r²SCAN+rVV10 predicts that ML tin monosulfide in contact with graphite has a work per unit area to rigidly separate the interface of 0.293 J/m^2, an equilibrium interlayer distance deq of 3.46 angstrom, a contact work function of 4.53 eV and a VL shift on addition of the two-dimensional layer of 0.259 eV. PET-OMat-S (machine-learned potential) predicts that ordered CaCdSi0.25Ge0.75 (I4mm) has a Hill shear modulus of 27.67 GPa, an E_Hill of 69.39 GPa, a highest Gamma-point phonon wavenumber of the calculated cell of 214.6 cm⁻¹, a CaCdGe–CaCdSi mixing energy (P4/nmm endmembers as reference) of 1.155 meV/atom, a Poisson's ratio from the Hill-averaged bulk and shear moduli of 0.254 and a polycrystalline longitudinal sound velocity of 4.140 km s⁻¹. r²SCAN+SOC predicts that a neutral vacant niobium site (Va_Nb) (next to 6 Mo and 2 Nb) in Nb3WMo2 (Cmmm) (24-atom host supercell) has a density of states N(E) averaged over approximately EF ± 0.4 eV of 0.784 states/eV per atom. r²SCAN+rVV10 gives Bi2Te3 (R3m) a mean atoms-in-molecules (AIM) charge on Bi of 0.78 e and a mean atoms-in-molecules (AIM) charge on Te of -0.52 e. rVV10 predicts that sulfur dioxide (P1) (at 1 GPa) has a volume of 16.3 Å^3/atom. Experimentally, SO2 (Aea2) at ambient pressure has a volume of 18.45 Å³/atom (143 K, diffraction). DFT-r2SCAN predicts that WCo2Cu (I4/mmm) (same cell size and shape as WRh2Cu) has a lowest zone-centre optic mode frequency (negative when imaginary) of 123.4 cm⁻¹. DFT-r2SCAN gives CaLa2IrO6 (P21/c) a C11 of 216 GPa, a C12 of 156 GPa, a C13 of 98.8 GPa, a C22 of 218 GPa, a C23 of 97.7 GPa and a C33 of 246 GPa. HISS predicts that ordered In0.25Ga0.75As0.5Sb0.25P0.25 (Pm) has a volume of 24.6 Å^3/atom. DFT-r2SCAN predicts that CoCuSb2 (P-3m1) has a volume of 17.9 Å^3/atom. DFT-HSE06 predicts that a vacant oxygen site (Va_O) in SrGa2Ge2O8 (P2_1/c) (reduced coordinates (0.02, 0.08, 0.31), position 4e) (remark: further charges may be stable) has a (2+/0) charge transition level above the VBM of 2.37 eV and a (2+/0) charge transition level below the CBM of 2.78 eV. HSE06 with spin–orbit coupling gives GaN/In0.1875Al0.1875Ga0.625N on GaN(10−10) a conduction band offset Ec(second layer) − Ec(first layer) of -0.259 eV, a computed bandgap of the first layer of 3.222 eV and a computed bandgap of the second layer of 2.969 eV. DFT-r2SCAN predicts that Ba2Pd6AlB (R-3m) has a real part ε1 of the complex permittivity for 633 nm light of 2.7 and an imaginary part of the dielectric function at 633 nm of 19. DFT-r2SCAN gives the (100) face of CaNi8Zn4 (I4/mmm) (remark: on the Zn side of (100), next to Ni) a dissociation barrier of adsorbed N2 (r2SCAN) of 1.41 eV, a TS energy for N2 bond scission calculated with the r2SCAN meta-GGA of 0.83 eV and a N2 dissociated-state energy with the fragments next to each other (r2SCAN meta-GGA) of -0.69 eV. r²SCAN+rVV10 predicts that ordered GeS1.5Se0.5 (Pm) (same cell size and shape as Hf2S3Se) has a lowest zone-centre optic mode frequency (negative when imaginary) of 86.56 cm⁻¹. DFT-r2SCAN gives La7NiRh4 (Cm) a number of electrons in occupied 4d states per Rh atom of 8.4 and a rhodium 4d band centre (filled states only, Fermi level at zero) of -2.50 eV. DFT-r2SCAN predicts that the (001) face of CsTl (Fddd) (top layer Cs, then Cs and 2 Tl) has an outward displacement of the outermost Cs atoms relative to the slab centre of -0.31 angstrom. DFT-r2SCAN predicts that Na3Dy2(BO3)3 (Amm2) (remark: 4f levels left out) has an E_above_hull of 11 meV/atom and a ρ of 5.07 g cm⁻³. r²SCAN+rVV10 with HSE06 band edges gives fluorine substituting for selenium (F_Se) in molybdenum sulfide selenide (P-3m1) a zero-phonon energy for electron capture at a centre of charge +1 of 0.89 eV, a reorganisation energy λ for electron capture by a centre of charge +1 of 0.31 eV, an average phonon energy for electron capture in charge state +1 of 24 meV, a Huang–Rhys factor (lower bound) for electron capture in the +1 charge state of 13.2, a classical electron capture barrier ΔEb (initial charge +1) of 0.27 eV and a photoluminescence peak energy for radiative recombination of a conduction-band electron with the defect in charge state +1 of 0.58 eV. DFT-r2SCAN predicts that Pd12PtBi3 (P4/mmm) has a number of electrons in occupied 6p states per Bi atom of 2.9 and a bismuth 6p band centre (filled states only, Fermi level at zero) of -4.58 eV. DFT-HSE06 predicts that YCrI6 (C2) has a computed electronic band gap of 1.89 eV. r²SCAN with spin–orbit coupling predicts that Sr2ZnSbN (P2_1/m) (remark: The undoped crystal's own electrons and holes change the coefficient by 10 μV/K or more up to 10¹⁹ per cm³ at 900 K, and the second set's often at heavier doping and lower temperature too. Those values hang on the gap, and on giving electrons and holes the same relaxation time. r2SCAN usually makes a gap too narrow. HSE06 gives these bands a gap of 1.00 eV) has an undoped Seebeck coefficient at 600 K of 330 uV/K and an undoped Seebeck coefficient at 900 K of 246 uV/K. DFT-r2SCAN predicts that PmUSn3 (Cmmm) (remark: 4f moments left out) has a maximum local magnetic moment of 2.78 μ_B, a saturation magnetisation μ_0M_s of 0.00 T and a magnitude of the spin polarization at the Fermi level of 0.00 %. r²SCAN+rVV10 predicts that sodium trisulfide (Cmc2_1) has a total magnetic moment per atom of 0.00 μB/atom. r²SCAN+rVV10 gives Mo2TaSe2Te4 (P3m1) a density of states N(E) averaged over approximately EF ± 0.2 eV of 0.428 states/eV per atom. DFT-HSE06 predicts that CaWO4 (I41/a) (on the r2SCAN structure) has a computed electronic band gap of 5.70 eV. r²SCAN+rVV10 gives Ba2Se3 (C2/m) an E_f of -1.87 eV per atom. DFT-r2SCAN gives RuCu48Sn15 (Fmm2) a K0 of 125 GPa. SCAN predicts that WZn2Ga (P4/mmm) has a computed electronic band gap of 0.00 eV. r²SCAN+U+rVV10 predicts that MnAl2I6Br2 (C2/m) has a total magnetic moment per atom of 0.00 μB/atom. DFT-r2SCAN gives HgCrTeO6 (C2/c) a total magnetic moment per atom of 0.00 μB/atom. DFT-r2SCAN gives TiV2Se4 (C2/m) a K0 of 72 GPa. r²SCAN+rVV10 gives Y6Sb2AsSe3 (C2/m) a density of states at the Fermi level with spin-orbit coupling of 0.34 per eV per atom.